{"compound": "SrY2O4", "space_group": "P-6", "method": "DFT (r2SCAN)", "average volume per atom [Å³/atom]": 15, "experimental value": "SrY2O4 (Pnma): volume 14.58 Å³/atom (diffraction)"}
{"compound": "KLi3TiO4", "space_group": "I41/a", "method": "r2SCAN+rVV10", "average volume per atom [Å³/atom]": 12}
{"compound": "Sc2Se2S", "space_group": "Immm", "method": "DFT (r2SCAN)", "average volume per atom [Å³/atom]": 23}
{"compound": "Heusler LuPd2Sn", "method": "vdW-DF-cx", "average volume per atom [Å³/atom]": 18, "experimental value": "volume 18.34 Å³/atom (diffraction)"}